DFT results

## Pnma Co2Si(001) on I41/amd Sn(110)
r2SCAN+rVV10 results
work of separation: 2.62 J/m²
shortest distance across: 2.44 Å
contact potential: 0.405 eV

## CaCdGe2N4 (I-4)
r2SCAN+rVV10 results
density: 5.62 g/cm³
energy above competing phases: 16 meV/atom
cohesive energy: 4.36 eV/atom

## alpha-SnSe (Pnma)
r2SCAN+rVV10 results
mean on site force constant (Sn): 72 N/m
mean on site force constant (Se): 81 N/m

## cubic InP (110) on a SnSe (100) [Pnma] substrate
r2SCAN+rVV10 results
work of separation: 0.438 J/m²
shortest distance across: 2.67 Å
interface dipole: 0.726 eV

## Ta3C2 (R-3c), (0001) surface, 9.9 Å film
TM results
density of states within about 0.2 eV of the Fermi level: 0.639 states/eV per atom

## ThP2O6F2 (#164)
r2SCAN+rVV10 results
electrons per atom (filled shells, Th 6d): 1.3
band centre from the valence band top (filled shells, Th 6d): -3.73 eV
electrons per atom (filled shells, Th 5f): 0.6
band centre from the valence band top (filled shells, Th 5f): -2.59 eV
electrons per atom (filled shells, P 3p): 1.0
band centre from the valence band top (filled shells, P 3p): -4.96 eV

## Eu(NH3)(BH4)2 (#62)
r2SCAN shifted to the HSE06 gap results
onset of direct absorption at 1 per μm: 3.77 eV
computed onset above band gap: 0.06 eV
onset of direct absorption at 10 per μm: 4.00 eV
direct absorption at 589 nm: 0.00 per μm
efficiency of an ideal solar cell 0.5 μm thick by direct absorption: 0.4 %

## L12 CrPd3 (Pm-3m)
HSEsol results
remark: not the ground state
net moment: 0.8 μB/atom

## Sc5Ir4Au (P4/mmm)
DFT (r2SCAN) results
elastic constant (C11): 267 GPa
elastic constant (C12): 103 GPa
elastic constant (C13): 118 GPa
elastic constant (C33): 237 GPa
elastic constant (C44): 76.3 GPa
elastic constant (C66): 69.9 GPa

## Cd2ZrF8·6H2O (#15)
r2SCAN+rVV10 results
electron mass within layers: 0.57 m_e
electron density of states mass: 0.56 m_e
effective density of conduction states at 300 K: 1.1e+19 per cm³
distance to the next conduction band: 0.55 eV
hole mass: 11 m_e
hole mass within layers: 20 m_e

## RaGa2Br6 (#146)
DFT (r2SCAN) results
r2SCAN gap without the coupling: 3.62 eV

## amorphous Co0.74Fe0.15Hf0.11 alloy
DFT (r2SCAN) results
remark: a learned potential made the glass
harmonic heat capacity (500 K): 0.339 J/(g K)
harmonic heat capacity (600 K): 0.342 J/(g K)

## TbIr2B2 (#70)
DFT (r2SCAN) results
absorption of a small sphere in water (400 to 700 nm): 12 μm²/μm³
absorption of a small sphere in water (700 to 1350 nm): 11 μm²/μm³

## In2Al6AsSb7 (#156), Cd substitutional on In (Cd(In)) (next to 3 As and 1 Sb), 1 in every 6 substituted
DFT (r2SCAN) results
lattice constant a: 4.370 Å
lattice constant c: 28.96 Å
mean distance from the doped site to its 4 nearest neighbours: 2.710 Å
change in volume per atom: -0.167 %

## cubic LaPb3 (110) on a zinc-blende BeTe (110) substrate
r2SCAN+rVV10 results
remark: this method failed a lab check: work of separation
work of separation: 0.60 J/m²

## beta-Ga2O3 (C2/m)
GFN1-xTB (tight binding) results
volume: 11 Å³/atom
observed: volume = 10.44 Å³/atom (273 K, diffraction)

## amorphous boron-nitrogen-hydrogen (48 at.% B, 44 at.% N and 8 at.% H, mass density 2.924 g cm⁻³)
r2SCAN+rVV10 results
remark: a learned potential made the glass
harmonic heat capacity (500 K): 1.37 J/(g K)
harmonic heat capacity (600 K): 1.54 J/(g K)

## Sr3La2YTe6 (#12)
r2SCAN+rVV10 results
volume: 34 Å³/atom

## MnRh2Cd4 (#123)
PBEsol+DMFT results
largest lasting moment of a d shell in the paramagnet: 3.657 μB
largest instantaneous moment of a d shell: 3.748 μB

## GeRu2O7 (#69)
r2SCAN+rVV10 results
volume: 13 Å³/atom

## VPd2Zn (#65)
hybrid DFT (HSE06) results
computed band gap: 0.0 eV

## Y12MgCo6 (Im-3)
DFT (r2SCAN) results
spin polarisation at Fermi level: -7 %

## MnPo (#194)
DFT (r2SCAN) results
bulk modulus: 49 GPa

## YBi3V4O16 (C222)
hybrid DFT (HSE06) results
computed band gap with spin-orbit coupling: 3.69 eV